Calculated properties

Task: estimate the PBEsol with the coupling to phonons result for Pd2SrP2 (#139).
Answer: Sommerfeld coefficient γ 6.27 mJ/(mol K²)
When it is measured, the Sommerfeld coefficient is 6.15 mJ/(mol K²) (by low-temperature heat capacity, on a single crystal).

Q: What does PBEsol with the coupling to phonons give for Pd2CaP2 (#139)?
A: The Sommerfeld coefficient γ is 5.95 mJ/(mol K²).
In experiments on Pd2CaP2 (I4/mmm), the Sommerfeld coefficient is 6.2 mJ/(mol K²) (by low-temperature heat capacity, on a single crystal).

Q: What does PBEsol with the coupling to phonons give for OsB2 (P63/mmc)?
A: The Sommerfeld coefficient γ is 3.77 mJ/(mol K²).
Experimentally, OsB2 (Pmmn) has a Sommerfeld coefficient of 1.95 mJ/(mol K²) (below 10 K, by heat capacity, on a single crystal).